DFT results

At the r²SCAN+rVV10 level, Cs<sub>6</sub>PbS<sub>4</sub> [P6<sub>3</sub>mc] shows a shear modulus of 6.0 GPa, a Young's modulus of 16.0 GPa, a Poisson ratio of 0.34, a density of 4.35 g/cm³, a hydrostatic bulk modulus of 14.3 GPa and a universal anisotropy index of 1.5.

At the r²SCAN level, Sc<sub>2</sub>SnN [R-3m] shows a shear modulus of 75.2 GPa, a Young's modulus of 185 GPa, a Poisson ratio of 0.23, a density of 5.44 g/cm³, a hydrostatic bulk modulus of 116 GPa and a universal anisotropy index of 0.24.

At the r²SCAN+U level, BaMn<sub>2</sub>VO<sub>4</sub>(AsO<sub>4</sub>) [Ibca] shows a shear modulus of 40 GPa and a Young's modulus of 105 GPa.

According to r²SCAN, SrMg6Au4 [P-6m2] has a shear modulus of 22.4 GPa, a Young's modulus of 60.3 GPa, a Poisson ratio of 0.34, a density of 7.32 g/cm³, a hydrostatic bulk modulus of 64.6 GPa and a universal anisotropy index of 0.31.

At the r²SCAN level, VSnSb [Fmmm] shows a shear modulus of 61.3 GPa, a Young's modulus of 146 GPa, a Poisson ratio of 0.19, a density of 7.77 g/cm³, a hydrostatic bulk modulus of 78.2 GPa and a universal anisotropy index of 0.19.

At the r²SCAN+U level, MgMn(SeO<sub>4</sub>)<sub>2</sub> [I-4m2] shows a shear modulus of 38.6 GPa, a Young's modulus of 102 GPa, a Poisson ratio of 0.32, a density of 4.27 g/cm³, a hydrostatic bulk modulus of 86.7 GPa and a universal anisotropy index of 0.90.

According to r²SCAN+rVV10, C9H14N4O [P-1] has a shear modulus of 7.5 GPa, a Young's modulus of 19.0 GPa, a Poisson ratio of 0.28, a density of 1.45 g/cm³, a hydrostatic bulk modulus of 12.7 GPa and a universal anisotropy index of 2.6.

At the r²SCAN level, LaScIrO<sub>6</sub> [P-31c] shows a shear modulus of 49.2 GPa, a Young's modulus of 132 GPa, a Poisson ratio of 0.34, a density of 6.26 g/cm³, a hydrostatic bulk modulus of 133 GPa and a universal anisotropy index of 0.65.

According to r²SCAN, magnesium iodate [P2<sub>1</sub>] has a shear modulus of 23.5 GPa, a Young's modulus of 57.2 GPa, a Poisson ratio of 0.22, a density of 4.62 g/cm³, a hydrostatic bulk modulus of 26.3 GPa and a universal anisotropy index of 2.7. Measurements on it find a bulk modulus of 22.2 GPa (powder, high-pressure XRD).

According to r²SCAN, La<sub>8</sub>PtSn<sub>2</sub> [C2/m] has a shear modulus of 13.1 GPa, a Young's modulus of 35.5 GPa, a Poisson ratio of 0.35, a density of 7.12 g/cm³, a hydrostatic bulk modulus of 37.5 GPa and a universal anisotropy index of 3.2.

At the r²SCAN+rVV10 level, BiIn<sub>3</sub>Te<sub>2</sub> [P-3m1] shows a shear modulus of 21 GPa and a Young's modulus of 55 GPa.

At the r²SCAN+rVV10 level, ErW(CN)<sub>8</sub>·4H<sub>2</sub>O [P4/nmm] shows a shear modulus of 16.8 GPa, a Young's modulus of 44.0 GPa, a Poisson ratio of 0.31, a density of 2.53 g/cm³, a hydrostatic bulk modulus of 37.8 GPa and a universal anisotropy index of 2.3.

According to r²SCAN, CaPd<sub>9</sub>Bi<sub>2</sub> [P4/mmm] has a shear modulus of 45.7 GPa, a Young's modulus of 123 GPa, a Poisson ratio of 0.34, a density of 11.4 g/cm³, a hydrostatic bulk modulus of 131 GPa and a universal anisotropy index of 0.27.

At the r²SCAN level, SrMn<sub>2</sub>GaAs<sub>3</sub> [R3m] shows a shear modulus of 29 GPa and a Young's modulus of 75 GPa.

At the r²SCAN level, Ca3La3Ni4 [Amm2] shows a shear modulus of 11.4 GPa, a Young's modulus of 31.2 GPa, a Poisson ratio of 0.37, a density of 5.14 g/cm³, a hydrostatic bulk modulus of 39.7 GPa and a universal anisotropy index of 1.9.

According to r²SCAN+rVV10, MgScInTe<sub>3</sub> [Cmcm] has a shear modulus of 11.0 GPa, a Young's modulus of 29.4 GPa, a Poisson ratio of 0.33, a density of 5.22 g/cm³, a hydrostatic bulk modulus of 27.9 GPa and a universal anisotropy index of 15.

According to r²SCAN+rVV10, NaCaScCl<sub>6</sub> [P-31c] has a shear modulus of 11.9 GPa, a Young's modulus of 30.8 GPa, a Poisson ratio of 0.30, a density of 2.31 g/cm³, a hydrostatic bulk modulus of 24.3 GPa and a universal anisotropy index of 0.24.

According to r²SCAN, Ba<sub>2</sub>SrAg<sub>6</sub> [P6/mmm] has a shear modulus of 16.6 GPa, a Young's modulus of 43.4 GPa, a Poisson ratio of 0.31, a density of 6.47 g/cm³, a hydrostatic bulk modulus of 35.4 GPa and a universal anisotropy index of 0.35.

At the r²SCAN level, Au2Al [Pnma] shows a shear modulus of 36.7 GPa, a Young's modulus of 101 GPa, a Poisson ratio of 0.38, a density of 14.1 g/cm³, a hydrostatic bulk modulus of 135 GPa and a universal anisotropy index of 0.44.

According to r²SCAN, Ir<sub>2</sub>NbGa [P4/mmm] has a shear modulus of 126 GPa, a Young's modulus of 327 GPa, a Poisson ratio of 0.30, a density of 15.3 g/cm³, a hydrostatic bulk modulus of 266 GPa and a universal anisotropy index of 0.16.

According to r²SCAN, half-Heusler ScNiSb has a shear modulus of 74 GPa and a Young's modulus of 183 GPa.

According to r²SCAN+rVV10, Hg<sub>2</sub>ZnTeSe<sub>2</sub> [Cmc2<sub>1</sub>] has a shear modulus of 17 GPa and a Young's modulus of 45 GPa.

According to r²SCAN, V5Ru6Zn [Cmmm] has a shear modulus of 110 GPa, a Young's modulus of 288 GPa, a Poisson ratio of 0.31, a density of 9.63 g/cm³, a hydrostatic bulk modulus of 255 GPa and a universal anisotropy index of 0.03.

According to r²SCAN, V6WO14 [P42/mnm] has a shear modulus of 113 GPa and a Young's modulus of 293 GPa.